First-principles data

Task: estimate the r²SCAN+SOC result for AgBrCl2Sr (P21/m, #11).
Answer: spin splitting ΔEVB 0.00 meV, valence-band spin-splitting strength αv 0.00 eV Å, conduction band spin-splitting energy 0.00 meV and conduction-band spin-splitting coefficient α 0.00 eV Å

Q: What does DFT (r2SCAN) give for triclinic Chevrel phase EuMo6S8?
A: The worst-axis ρ0λ is 57.4 ×10⁻¹⁶ Ω m² and the transport spin polarization Pt is -17 %.

Q: What does DFT (r2SCAN) give for K3CeF8 (Pm-3m)?
A: The main component Vzz of the EFG tensor at K is 2.09 ×10²¹ V/m², the EFG asymmetry parameter η at the K site is 0.00, the magnitude of the K quadrupole coupling constant is 3.04 MHz, the highest K NQR frequency is 1.52 MHz, the main component Vzz of the EFG tensor at Ce is 0.00 ×10²¹ V/m² and the main component Vzz of the EFG tensor at F is 0.83 ×10²¹ V/m².

Task: estimate the DFT (r2SCAN) result for Ir3InGa2 (P4/mmm).
Answer: V/N 14.8 Å³/atom

Q: What does r²SCAN with HSE06 band edges give for zinc on the arsenic site (Zn_{As}) in trizinc diarsenate (P21/c, #14) (under the most favorable growth conditions for the defect)?
A: The formation energy (charge +2, Fermi level at VBM) is 2.62 eV, the formation energy (charge 0, Fermi level at VBM) is 5.65 eV, the formation energy (charge -1, Fermi level at VBM) is 7.83 eV, the formation energy (charge -2, Fermi level at VBM) is 10.41 eV and the formation energy (charge -3, Fermi level at VBM) is 13.68 eV.

Task: estimate the hybrid DFT (HSE06) result for BaSrMnTe3 (Cmcm).
Answer: optical dielectric constant 5.86, index of refraction (n) 2.42, birefringence 0.076, optical reflectivity at photon energies below Eg 0.172 and αe 31.5 Å³ per formula unit

Task: estimate the DFT (r2SCAN) result for AlMg3Sc4 (P4/mmm, #123).
Answer: density 2.62 g/cc, E_hull (compound itself excluded from the hull) 15 meV atom⁻¹, cohesive energy (E_coh) 3.26 eV atom⁻¹ and DOS at EF 0.74 per eV per atom

Task: estimate the DFT (r2SCAN) result for ordered Zr3In0.5Ga1.5 (Cmcm, #63).
Answer: shortest Ga–Ga distance 2.56 Å, minimum In–Ga interatomic distance 2.65 Å and minimum Zr–Ga interatomic distance 2.78 Å

Q: What does vdW-DF2 give for cubic dimagnesium stannide?
A: The bulk elastic modulus is 33 GPa.
As measured, it has a bulk modulus of 41.3 GPa (single crystal, from measured single-crystal elastic constants).

Task: estimate the DFT (r2SCAN) result for the (100) surface of PrYCo4 (F-43m).
Answer: vacuum work function 3.06 eV

Task: estimate the DFT (r2SCAN) result for CN5O2Rb (Cc, #9) (remark: signs depend on the cell's orientation).
Answer: piezoelectric polarisation per unit strain, e11 -0.02 C/m², piezoelectric polarisation per unit strain, e12 0.00 C/m², piezoelectric polarisation per unit strain, e13 -0.01 C/m², piezoelectric polarisation per unit strain, e15 0.02 C/m², piezoelectric polarisation per unit strain, e24 -0.04 C/m² and piezoelectric polarisation per unit strain, e26 -0.07 C/m²

Task: estimate the r²SCAN+U shifted to the HSE06 gap result for FeH2Li2O10P2V (P-1, #2).
Answer: long-wavelength limit of the optical refractive index n∞ 1.78, optical dielectric constant 3.15, refractive index at a wavelength of 589 nm 1.83, long-wavelength birefringence 0.033, 589 nm birefringence 0.054 and absorption threshold for vertical transitions at α = 1 μm⁻¹ 2.74 eV

Q: What does hybrid DFT (HSE06) give for a chromium-for-titanium substitution (Cr_{Ti}) in N2O3Ti3 (Cmcm, #63) (8f site, fractional coordinates 0, 0.14, 0.55)?
A: The charge-state transition level (2+/1+) referenced to the VBM is 0.31 eV, the charge-state transition level (2+/1+) under the CBM is 2.42 eV, the charge-state transition level (1+/0) referenced to the VBM is 0.74 eV, the charge-state transition level (1+/0) under the CBM is 2.00 eV, the charge-state transition level (0/1-) referenced to the VBM is 1.14 eV and the charge-state transition level (0/1-) under the CBM is 1.59 eV.

Task: estimate the DFT (r2SCAN) result for Ti4V2Al3C3 (C2/c).
Answer: second-order elastic constant C44 132 GPa, second-order elastic constant C55 133 GPa, second-order elastic constant C66 130 GPa, second-order elastic constant C15 -0.8 GPa, second-order elastic constant C25 -0.4 GPa and second-order elastic constant C35 0.8 GPa

Task: estimate the r²SCAN+U result for MnO4Te (P21/c, #14).
Answer: elastic shear modulus 79.2 GPa, modulus of elasticity 201 GPa, Poisson's ratio ν 0.27, density 5.75 g/cc, incompressibility K 142 GPa and Ranganathan–Ostoja-Starzewski anisotropy index 1.4

Task: estimate the DFT (r2SCAN) result for B4Ba2Pt5 (C2/m, #12).
Answer: ε1 at 633 nm 2.4 and absorptive part ε2 of the complex permittivity for 633 nm light 15